First-principles data

Crystal & Symmetry & System & Functional & Remark & Result & experiment \\
\hline
Zn$_2$Ir$_4$ZrHf & P4/mmm & - & r²SCAN & - & field gradient's asymmetry (Hf) 0.00; field gradient Vzz (Zr) 0.17 ×10²¹ V/m²; field gradient's asymmetry (Zr) 0.00 & - \\
beryllium sulphide (BeS) & P4$_2$/mnm & - & r²SCAN0 & - & theoretical band gap 5.26 eV & BeS (F-43m): band gap = 5.5 eV \\
MgPt4Zn3 & I4/mmm & +2.4% biaxial strain in the (100) plane & r²SCAN & - & lattice constant c 14.34 Å; density 14.07 g/cm³; mean distance to the nearest neighbour 2.654 Å; shortest distance from Zn to its first shell of neighbours 2.637 Å; longest distance from Zn to its first shell of neighbours 2.872 Å; strain normal to the (100) plane -2.683 % & - \\
RhScF$_6$ & R-3 & n-type conduction & r²SCAN + SOC & - & highest power factor over relaxation time (300 K) 36 ×10¹⁰ W/(m K² s); highest power factor over relaxation time (600 K) 55 ×10¹⁰ W/(m K² s); highest power factor over relaxation time (900 K) 60 ×10¹⁰ W/(m K² s) & - \\
Al$_4$La$_2$O$_9$ & Pbam & hole transport & r²SCAN + SOC & The holes are so heavy that they may hop rather than move in bands, which the calculation assumes & highest power factor over relaxation time (300 K) 12 ×10¹⁰ W/(m K² s); highest power factor over relaxation time (600 K) 11 ×10¹⁰ W/(m K² s); highest power factor over relaxation time (900 K) 12 ×10¹⁰ W/(m K² s) & - \\
1T-manganese ditelluride & - & - & HSE06+D3 & - & volume 24.6 Å³/atom & MnTe2 (Pa-3): volume = 27.89 Å³/atom (diffraction) \\
Si$_3$Te$_4$ & R-3m & cell parameters taken from Ge$_3$Te$_4$ & r²SCAN+rVV10 & - & mean distance to the nearest neighbour 2.776 Å; mean distance from the Si site to its 6 nearest neighbours 2.851 Å & - \\
PaSrO$_2$N & I4/mcm & - & r²SCAN & - & volume 16.0 Å³/atom & - \\
chalcopyrite AlInAs$_2$ & - & - & r²SCAN+rVV10 & - & energy above hull 0.0 meV/atom; cohesive energy 3.61 eV/atom; density 4.81 g/cm³ & - \\
MgInIO6 & P-31c & - & r²SCAN & - & energy above hull 23 meV/atom; cohesive energy 3.81 eV/atom; density 5.65 g/cm³; formation energy with spin-orbit coupling -1.311 eV/atom & - \\
Mo$_3$Se$_2$S$_4$ & P-6m2 & - & r²SCAN+rVV10 and r²SCAN & - & strongest Raman line 377 cm-1; strongest Raman line percent of area 39; strongest Raman line efficiency 1800 ×10⁻⁹ per cm per sr; total Raman efficiency 4600 ×10⁻⁹ per cm per sr; mean electronic permittivity 11.64 & - \\
Sb3O4F & P21/c & - & r²SCAN & - & r2SCAN gap without the coupling 3.33 eV & - \\